Computed values

r²SCAN gives monoclinic LiBaUN3 (P21/m) a theoretical electronic band gap of 1.15 eV.

HSE gives monoclinic BaSmCl5 (C2/c) (remark: 4f levels left out) a theoretical electronic band gap of 5.30 eV.

HSE predicts that orthorhombic Na2CdBr4 (Cmmm) (uniaxial strain ε = -2.25% along [001]) has a theoretical electronic band gap of 4.37 eV.

HSE predicts that monoclinic Sr2ZnTaO6 (P21/c) has a theoretical electronic band gap of 0.00 eV.

HSE gives rhombohedral K2Ca(SO4)2 (R-3m) a theoretical electronic band gap of 7.93 eV.

r²SCAN gives tetragonal Ba5ZnIn4 (P4/mmm) a theoretical electronic band gap of 0.00 eV.

r2SCAN+rVV10 predicts that tetragonal CeYO2I2 (P4mm) has a theoretical electronic band gap of 0.77 eV.

TASK gives SrCu2O2 (I41/amd) (on the r2SCAN structure) a theoretical electronic band gap of 2.37 eV. Experimentally, it has a band gap of 3.34 eV (polycrystal, spectroscopic ellipsometry).

HSE gives CsCl-type rubidium bromide (Pm-3m) a theoretical electronic band gap of 5.40 eV. Measurements on RbBr (rocksalt, Fm-3m) find a band gap of 7.4 eV.

HSE gives hexagonal Ba3MgTiWO9 (P63mc) a theoretical electronic band gap of 4.34 eV.

r²SCAN predicts that MgGa2SnN4 (Pmn21) has a theoretical electronic band gap of 1.80 eV.

HSE gives Cs2CaMnI6 (P-3m1) a theoretical electronic band gap of 3.78 eV.

vdW-DF3-opt2 gives monoclinic Ta5W2 (C2/m) a theoretical electronic band gap of 0.00 eV.

GGA-PBEsol predicts that hexagonal Sc3RuIr2Ga3 (P-62m) has a theoretical electronic band gap of 0.00 eV.

HSE gives monoclinic In3GaAl4SbAs7 (Pm) (biaxially strained by +2.4% in the (100) plane) a theoretical electronic band gap of 0.73 eV.

HISS gives W2PtPd3 (Pmm2) a theoretical electronic band gap of 0.00 eV.

HSE gives monoclinic Ag4SnSiS6 (Cm) (strained +4.5% in shear between [100] and [010]) a theoretical electronic band gap of 0.95 eV.

HSE predicts that the (110) surface of monoclinic Rh5Cu (C2/m) (6.8 Å thick film) has a theoretical electronic band gap of 0.00 eV.

r²SCAN gives monoclinic CsCdInTe3 (C2/c) a theoretical electronic band gap of 1.67 eV. Measurements on it find a band gap of 1.78 eV (monoclinic).

r²SCAN gives orthorhombic V7Ga3H2 (Cmmm) a theoretical electronic band gap of 0.00 eV.

rev-vdW-DF2 gives InS (P63/mmc) (at 4 GPa) a theoretical electronic band gap of 0.87 eV. Measurements on InS (orthorhombic, Pnnm) at ambient pressure find a band gap of 1.9 eV.

GW (G0W0 from r2SCAN) gives w-aluminum nitride a theoretical electronic band gap of 6.40 eV. In the lab, AlN (P63mc) shows a band gap of 6.2 eV (2H, 300 K).

DFT-LDA gives Fe2Mn (C2/m) a theoretical electronic band gap of 0.00 eV.

HSE gives Ca2(Se2O5)(SeO3) (P-1) a theoretical electronic band gap of 4.85 eV.

HSE predicts that Sr3GeI2 (C2/m) has a theoretical electronic band gap of 0.93 eV.

HSE gives Ag9AlS6 (P1) a theoretical electronic band gap of 0.99 eV.

r2SCANh predicts that rhombohedral CaLaO2 (R-3m) has a theoretical electronic band gap of 0.00 eV.

HSE predicts that CoC4N6 (Pnnm) has a theoretical electronic band gap of 3.98 eV.

HSE predicts that SrAg2NpCl8 (P-1) has a theoretical electronic band gap of 2.44 eV.

DD-RSH-CAM gives CaMg2CdO4 (Cmmm) (+3% biaxial strain in the (001) plane, other dimensions held) a theoretical electronic band gap of 4.85 eV.

HSEsol gives tetragonal BaTeSe2 (P4mm) a theoretical electronic band gap of 0.00 eV.

HSE gives trigonal ZrGe2O6 (P-31m) a theoretical electronic band gap of 5.33 eV.